| crystal | space group | measured | theory | vibrationally corrected equilibrium volume at 300 K (machine learning interatomic potential) [Å^3/atom] |
|---|---|---|---|---|
| cubic NiS2 (nickel disulphide) | Fd-3m | NiS2 (Pa-3): volume = 15.33 Å³/atom (diffraction) | a learned potential, at 300 K with vibrations, on a structure that the potential relaxed and DFT didn't | 16.90 |